| crystal | space group | case | theory | remark | result | lab value |
|---|---|---|---|---|---|---|
| Li5Pd6Ge | Cmmm | - | DFT (r2SCAN) | - | unscreened free-electron (Drude) plasma energy 4.97 eV; smallest principal Drude plasma energy ħω_p 4.61 eV; plasmonic figure of merit −ε′/ε″ at 633 nm 0.63; opaque-surface solar absorptance α_sol 33 %; T_lum (film thickness 10 nm) 29 %; bandwidth of hyperbolic dispersion 0.00 eV | - |
| Ca2(Cl2)(SO4)2 | C2/m | - | r²SCAN+SOC | - | band gap Eg including spin-orbit coupling (r2SCAN) 2.51 eV | - |
| Ca2Ni4GaSn3 | P-4m2 | - | DFT (r2SCAN) | - | avg. Bader vol. (Ca) 14.1 Å3; avg. Bader vol. (Ni) 17.5 Å3; avg. Bader vol. (Ga) 18.5 Å3; avg. Bader vol. (Sn) 24.1 Å3 | - |
| Rb3ScSi2O7 | P63/mmc | - | r²SCAN+SOC | - | valence-band spin-splitting energy 0.00 meV; linear-in-k valence-band spin-splitting parameter 0.00 eV Å; SOC-induced conduction-band spin splitting 0.00 meV; conduction-band spin-splitting constant α 0.00 eV Å | - |
| C-type lutetium disilicate | - | Zr(Lu) defect | r²SCAN with HSE06 band edges | - | emission linewidth at 300 K for hole capture by the 0 charge state 0.72 eV | - |
| Ca2Rh3In | R-3m | - | DFT (r2SCAN) | - | real part of the dielectric constant at a wavelength of 633 nm -9.5; imaginary part of the dielectric function at 633 nm 21 | - |
| 2D heterostructure hafnium diselenide/WTeS | - | - | r²SCAN+rVV10 with HSE06 band edges | this method failed a lab check: barrier for holes | band offset VBM(bottom layer) − VBM(top layer) -0.153 eV | - |
| spinel Y2CdSe4 | Fd-3m | - | r²SCAN+rVV10 shifted to the HSE06 gap | - | zero-frequency electronic refractive index 2.50; ε∞ 6.25; index of refraction n for 589 nm light 2.68; photon energy at which the direct absorption coefficient reaches 1 μm⁻¹ 1.66 eV; calculated excess of the optical onset over the energy gap 0.18 eV; photon energy at which the direct absorption coefficient reaches 10 μm⁻¹ 3.37 eV | - |
| Ba2Ag3InGa4 | P-4m2 | - | DFT (r2SCAN) | metallic, and in good metals electrons carry most of the heat | B/G 2.19; longitudinal sound velocity 3.56 km/s; shear sound velocity 1.89 km/s; average sound velocity 2.12 km/s; Debye temperature θD 219 K; minimum lattice thermal conductivity κ_min 0.49 W m⁻¹ K⁻¹ | - |
| Ti3ZnC | C2/m | - | DFT (r2SCAN) | - | calculated E_gap 0.0 eV | - |
| PtBe5 | F-43m | - | DFT (r2SCAN) | - | number of interstitial electrons per formula unit 2.93 | - |
| ordered Zr0.5Ti0.5O2 | P2/c | Ti 2p XPS peak, reference: titanium, in space group 194 | DFT (r2SCAN) | - | binding energy relative to the valence band maximum 455.11 eV; core-electron binding energy shift (ΔCEBE) 1.31 eV; initial-state term of the binding energy shift ΔEB -0.57 eV; final-state part of the XPS binding energy shift 1.87 eV | - |
| Ba4P3 | Pbam | - | r²SCAN+rVV10 | - | slope of Eg versus pressure -47.8 meV/GPa; calculated V(dE_g/dV) 1.63 eV; calculated volume deformation potential of the minimum direct band gap 1.39 eV; B 34.0 GPa | - |
| SrAu2SnSe3S | P1 | - | DFT-PBEsol | - | atomic volume 27 Å3/atom | - |
| Rb2MnSe3 | Cmcm | - | r²SCAN+rVV10 | - | Fermi-level density of states 0.093 per eV per atom | - |
| Mg2ZnSnF8 | Cmmm | - | DFT (r2SCAN) | without LO-TO splitting | highest-frequency Γ mode without LO–TO splitting 491 1/cm | - |
| TaPd2Cu | I4/mmm | - | hybrid DFT (HSE06) | - | min. optical phonon freq. at Γ (imag. as negative) 140.5 1/cm | - |
| cesium magnesium triiodide | P6_3/mmc | - | DD-r²SCANH | - | calculated minimum direct band gap 5.435 eV | band gap 4.8 eV (CsNiCl3 type, approximate value) |
| CrMnIrGe | F-43m | - | DFT (r2SCAN) | - | average QTAIM charge of Cr 0.67 e; average QTAIM charge of Mn 0.67 e; average QTAIM charge of Ir -1.36 e; average QTAIM charge of Ge 0.02 e | - |
| Ra2HgF6 | Immm | - | r²SCAN+SOC | - | valence-band spin-splitting energy 0.00 meV; linear-in-k valence-band spin-splitting parameter 0.00 eV Å; SOC-induced conduction-band spin splitting 0.00 meV; conduction-band spin-splitting constant α 0.00 eV Å | - |
| ordered Rb0.5Li0.5Br | Immm | - | MACE-MPA-0 (machine-learned potential) | - | atomic volume 33 Å3/atom | Rb0.5Li0.5Br (Cmcm): volume 31.56 Å³/atom (diffraction) |
| CsKNa2I4 | P2/m | - | r²SCAN+rVV10 | - | electron effective mass at 6° from the normal to the ab plane 0.32 m_0; me* perpendicular to that axis 0.34 m_0 | - |
| CaSn0.75Ru0.25O3 | Pnma | random substitutional alloy | hybrid DFT (HSE06) | - | calculated E_gap 1.6 eV | - |
| RhIr2Sn4 | R-3m | - | DFT (r2SCAN) | - | compression modulus 144 GPa | - |